First-principles data

Calculations on an iron/c-BN(001) Schottky junction with r2SCAN with HSE06 band edges (remark: this method failed its lab check) yield an n-type barrier height of 4.14 eV and a p-type barrier height of 1.64 eV. With DFT-HSE06, we obtain for Ca₅Ga₆O₁₄ (space group No. 36) a theoretical minimum direct band gap of 4.91 eV. With SCAN+rVV10, we obtain for CoNi₅Ga₂ (space group No. 139) (remark: doubtful: it includes the strain energy of another functional's geometry) an energy of mixing ΔE_mix (reference states: Co₃Ga and Ni₃Ga, both in space group Pm-3m) of 13.07 meV/atom. With DFT-r2SCAN, we obtain for Li2AuGa (space group F-43m) a shear modulus of 32.1 GPa, an E-modulus of 83.5 GPa, a Poisson's ratio of 0.30, a crystallographic density D_x of 7.93 g/cc, a hydrostatic bulk modulus of 69.4 GPa and an elastic anisotropy (universal index) of 3.4. Calculations on a V_Au[0] center in La₂Au₃Ga₄Sn (space group No. 115) (at (0, 0.5, 0.62), Wyckoff 2g, in the Au-rich regime) with DFT-r2SCAN (remark: ends as Ga on Au's site beside a vacancy of Ga) yield a ΔE_f without atomic relaxation of 2.31 eV. Calculations on a C_O center in silver ditungstate (space group No. 2) (2i site at (0.3, 0.9, 0.8), in equilibrium with the host's decomposition products) with r2SCAN with HSE06 band edges yield a defect formation energy with E_F halfway between the VBM and CBM of 9.18 eV. With DFT-HSE06, we obtain for a Br_S center (site 2 of 6) in Hg₂Zn₅S₆Te (space group No. 160) (site fraction 1/18) a theoretical gap between the highest occupied and lowest unoccupied levels of 0.000 eV. Calculations on ScAlTeO₆ (space group No. 163) with DFT-r2SCAN yield a static relative permittivity of 13.4. Calculations on substitutional vanadium on the Zn site in ordered ZnSe₀.₈S₀.₂ (space group No. 160) (position 3a, x/a = 0, y/b = 0, z/c = 0.2) with DFT-HSE06 yield a charge-state transition level (1+/0) referenced to the VBM of 1.27 eV and a charge-state transition level (1+/0) under the CBM of 1.18 eV. As measured, PtHg (P4/mmm) has a volume of 16.88 Å³/atom (diffraction). With DFT-r2SCAN, we obtain for PtHg (space group No. 85) an average volume per atom of 20.2 A^3/atom. With DFT-r2SCAN, we obtain for Ti₂Ni₂GaSb (space group No. 122) a hole effective mass in the ab plane of 1.5 m₀ and an effective mass of holes in the c direction of 1.5 m₀. With r2SCAN+rVV10, we obtain for AuInMoS4 (space group P2) an average volume per atom of 22.8 A^3/atom.